crystal  space group  expt.  functional  result
BiCrF$_5$ (bismuth chromium fluoride)  C2/c  -  r2SCAN+U  largest spin magnetic moment in an atom-centered sphere 3.09 μ_B; stabilization energy of the best altermagnetic state over the best competing magnetic state -0.4 meV per magnetic atom
EuPtGe$_3$ (europium platinum germanide)  I4mm  -  r2SCAN  largest spin magnetic moment in an atom-centered sphere 6.81 μ_B
Zr$_2$CrSi$_2$ (zirconium chromium silicide)  P4/mbm  -  r2SCAN  largest spin magnetic moment in an atom-centered sphere 2.83 μ_B; stabilization energy of the best altermagnetic state over the best competing magnetic state -71 meV per magnetic atom
HfCrP (hafnium chromium phosphide)  Pnma  -  r2SCAN  largest spin magnetic moment in an atom-centered sphere 2.40 μ_B; stabilization energy of the best altermagnetic state over the best competing magnetic state -206 meV per magnetic atom
MnGaSn  I4/mmm  -  r2SCAN  largest spin magnetic moment in an atom-centered sphere 3.63 μ_B; stabilization energy of the best altermagnetic state over the best competing magnetic state -22 meV per magnetic atom
YFe$_2$SiP  I4mm  -  r2SCAN  largest spin magnetic moment in an atom-centered sphere 2.05 μ_B; stabilization energy of the best altermagnetic state over the best competing magnetic state -6.2 meV per magnetic atom
Ti$_3$Au$_4$Zn$_2$ intermetallic  C2/m  -  r2SCAN  largest spin magnetic moment in an atom-centered sphere 0.99 μ_B
MnMoTeO6  P21212  -  r2SCAN+U+rVV10  largest spin magnetic moment in an atom-centered sphere 4.20 μ_B; average spin splitting within 1 eV below the valence band maximum 0.028 eV; mean spin-splitting energy over the first 1 eV of the unoccupied bands 0.012 eV; stabilization energy of the best altermagnetic state over the best competing magnetic state 0.0 meV per magnetic atom
MgNi2O4  P-1  -  r2SCAN+U  largest spin magnetic moment in an atom-centered sphere 1.64 μ_B
Ta$_4$FeGe (tantalum iron germanide)  P4/mcc  -  r2SCAN  largest spin magnetic moment in an atom-centered sphere 1.46 μ_B
RuOF$_3$  P2$_1$2$_1$2$_1$  -  r2SCAN  largest spin magnetic moment in an atom-centered sphere 1.07 μ_B; average spin splitting within 1 eV below the valence band maximum 0.014 eV; mean spin-splitting energy over the first 1 eV of the unoccupied bands 0.010 eV; stabilization energy of the best altermagnetic state over the best competing magnetic state 3.7 meV per magnetic atom
Tl$_3$PaPu$_2$S$_6$ (thallium protactinium plutonium sulfide)  C2/m  -  r2SCAN+rVV10  largest spin magnetic moment in an atom-centered sphere 4.96 μ_B
KCmTe$_4$  P4/nbm  -  r2SCAN+rVV10  largest spin magnetic moment in an atom-centered sphere 6.89 μ_B
NiPS$_3$  R$\bar{3}$  NiPS3 (C2/m): ordered moment = 1.05 μB (for Ni, by neutron diffraction)  r2SCAN+rVV10  largest spin magnetic moment in an atom-centered sphere 1.39 μ_B
Sc5MgGa3  P63/mcm  -  r2SCAN  largest spin magnetic moment in an atom-centered sphere 0.35 μ_B
ScZrCoRu intermetallic  F$\bar{4}$3m  -  r2SCAN  largest spin magnetic moment in an atom-centered sphere 1.31 μ_B
LiCeOTe  P4/nmm  -  r2SCAN  largest spin magnetic moment in an atom-centered sphere 0.94 μ_B
NaPdPtO$_4$ (sodium palladium platinum oxide)  Imma  -  r2SCAN  largest spin magnetic moment in an atom-centered sphere 0.53 μ_B; stabilization energy of the best altermagnetic state over the best competing magnetic state -13 meV per magnetic atom
Y$_6$BiO$_{12}$ (yttrium bismuth oxide)  R$\bar{3}$  -  r2SCAN  largest spin magnetic moment in an atom-centered sphere 0.40 μ_B
La$_7$CoBr$_{12}$ (lanthanum cobalt bromide)  R$\bar{3}$  -  r2SCAN+rVV10  largest spin magnetic moment in an atom-centered sphere 0.91 μ_B
Fr$_2$LiMnO$_4$ (francium lithium manganese oxide)  Cmc2$_1$  -  r2SCAN+U  largest spin magnetic moment in an atom-centered sphere 1.55 μ_B; average spin splitting within 1 eV below the valence band maximum 0.002 eV; mean spin-splitting energy over the first 1 eV of the unoccupied bands 0.005 eV; stabilization energy of the best altermagnetic state over the best competing magnetic state 0.0 meV per magnetic atom
W4PCl11  P1  -  r2SCAN+U+rVV10  largest spin magnetic moment in an atom-centered sphere 1.76 μ_B
MnInAlS$_4$ (manganese indium aluminum sulfide)  I$\bar{4}$  -  r2SCAN  largest spin magnetic moment in an atom-centered sphere 4.22 μ_B
CuPdCl$_6$ (copper palladium chloride)  C2/m  -  r2SCAN+U+rVV10  largest spin magnetic moment in an atom-centered sphere 0.57 μ_B
AgFeF5  C2/c  -  r2SCAN+U  largest spin magnetic moment in an atom-centered sphere 4.01 μ_B; average spin splitting within 1 eV below the valence band maximum 0.015 eV; mean spin-splitting energy over the first 1 eV of the unoccupied bands 0.024 eV; stabilization energy of the best altermagnetic state over the best competing magnetic state 11 meV per magnetic atom
RbLaMnWO$_6$  P2$_1$  -  r2SCAN+U  largest spin magnetic moment in an atom-centered sphere 4.20 μ_B; stabilization energy of the best altermagnetic state over the best competing magnetic state -1.5 meV per magnetic atom
Na$_3$Sc$_3$RhO$_8$ (sodium scandium rhodium oxide)  R$\bar{3}$m  -  r2SCAN  largest spin magnetic moment in an atom-centered sphere 0.58 μ_B
Mn$_3$Ga$_2$Al intermetallic  Cmmm  -  r2SCAN  largest spin magnetic moment in an atom-centered sphere 3.37 μ_B
BaIrO$_3$ (barium iridium oxide)  Cmcm  -  r2SCAN  largest spin magnetic moment in an atom-centered sphere 0.37 μ_B; stabilization energy of the best altermagnetic state over the best competing magnetic state -14 meV per magnetic atom
La3Fe7Al2  R-3m  -  r2SCAN  largest spin magnetic moment in an atom-centered sphere 2.81 μ_B
TiNi$_4$Zn$_5$ intermetallic  P4/mmm  -  r2SCAN  largest spin magnetic moment in an atom-centered sphere 0.80 μ_B
Rb$_2$Sc$_2$NpTe$_6$ (rubidium scandium neptunium telluride)  C2/m  -  r2SCAN+rVV10  largest spin magnetic moment in an atom-centered sphere 3.28 μ_B